{"formula": "molybdic anhydride", "sg": "Pna2_1", "case": "calculated at 600 K", "xc": "DFT (r2SCAN)", "cubic anharmonicity of the forces at classical thermal amplitudes as a percentage of the harmonic term": 19, "Γ_4ph as a percentage of Γ_total for heat-carrying phonons": 21, "percentage of lattice thermal conductivity from wave-like tunnelling": 27}
{"formula": "SnPb5Si4Ge2", "sg": "Cm", "xc": "hybrid DFT (HSE06)", "E_f [eV/atom]": 0.30}
{"formula": "CaIrIn3Ga", "sg": "Pmma", "xc": "DFT (r2SCAN)", "mean net atomic charge of Ca from Bader analysis [e]": 1.38, "mean net atomic charge of Ir from Bader analysis [e]": -1.45, "mean net atomic charge of In from Bader analysis [e]": 0.09, "mean net atomic charge of Ga from Bader analysis [e]": -0.20}
{"formula": "Y8Ge3BiTe4", "sg": "R-3m", "xc": "r2SCAN+rVV10", "size of the Bi NMR quadrupolar coupling CQ [MHz]": 36.7, "highest nuclear quadrupole resonance frequency of bismuth [MHz]": 6.12}
{"formula": "RaTiO3", "sg": "Amm2", "xc": "r2SCAN with independent particles and HSE06's gap", "Abbe no.": 26.1, "difference in optical absorption threshold between polarizations [eV]": 0.06, "high-frequency dielectric constant ε∞ in the independent-particle approximation": 4.67, "photovoltaic efficiency limit for an absorber thickness of 500 nm [%]": 0.0, "α at λ = 589 nm [per μm]": 0.00}
{"formula": "ZrPt2Zn2", "sg": "P2_1/m", "xc": "DFT (r2SCAN)", "C_abs/V of a small sphere in water (400–700 nm) [μm²/μm³]": 13, "C_abs/V of a small sphere in water (700–1350 nm) [μm²/μm³]": 5.4}
{"formula": "molybdenum(IV) fluoride", "sg": "Fmmm", "xc": "r2SCAN+U+rVV10", "site-averaged Mo spin moment (incl. induced contributions) [μB]": 2}
{"formula": "Y4Sc2C3S3", "sg": "C2/c", "xc": "DFT (r2SCAN)", "incompressibility [GPa]": 115}
{"formula": "Na2CeSb2S6", "sg": "C2/m", "xc": "hybrid DFT (HSE06)", "theoretical bandgap energy [eV]": 1.48}
{"formula": "strontium pyrotantalate", "sg": "Cmcm", "xc": "DFT (r2SCAN)", "unit-cell parameter a [Å]": 3.958, "lattice parameter b [Å]": 27.32, "unit-cell edge length c [Å]": 5.702, "ρ [g/cm^3]": 6.995, "average distance from each atom to its closest neighbor [Å]": 2.042, "smallest first-neighbour distance of strontium [Å]": 2.487, "experiment": "a = 3.938, b = 27.199, c = 5.693 Å (on the paper's own axes)"}
{"formula": "Na2HgTe2", "sg": "Ibam", "xc": "r2SCAN+rVV10", "E_f [eV/atom]": -0.71}
{"formula": "hexagonal neodymium(III) phosphate", "xc": "DFT (r2SCAN)", "vib. free energy (50 K) [meV atom⁻¹]": 86, "vib. free energy (100 K) [meV atom⁻¹]": 85, "vib. free energy (200 K) [meV atom⁻¹]": 76, "vib. free energy (298 K) [meV atom⁻¹]": 60, "vib. free energy (600 K) [meV atom⁻¹]": -20, "vib. free energy (1000 K) [meV atom⁻¹]": -178}
{"formula": "SrAgCuSe2", "sg": "C2/m", "xc": "DFT (r2SCAN)", "zz component of the Cu electric-field-gradient tensor in its principal axis system [×10²¹ V/m²]": 7.93, "copper electric field gradient (EFG) asymmetry parameter": 0.30, "size of the Cu NMR quadrupolar coupling CQ [MHz]": 42.2, "highest nuclear quadrupole resonance frequency of copper [MHz]": 21.4}
{"formula": "Mn2P2S7", "sg": "C2", "xc": "DFT (r2SCAN)", "hole effective mass mh* at 2° from [100] [mₑ]": 1.7, "b-axis hole effective mass [mₑ]": 2.0, "mh* (2° from c*) [mₑ]": 19}
{"formula": "crystalline W3VN4 on amorphous Al2O3 with 7 O/nm² between them", "xc": "DFT (r2SCAN)", "remark": "a learned potential made the glass; this method failed its lab check", "metal gate effective work function [eV]": 5.699}
{"formula": "Na2MgNpS4", "sg": "P2/m", "xc": "hybrid DFT (HSE06)", "theoretical bandgap energy [eV]": 2.70}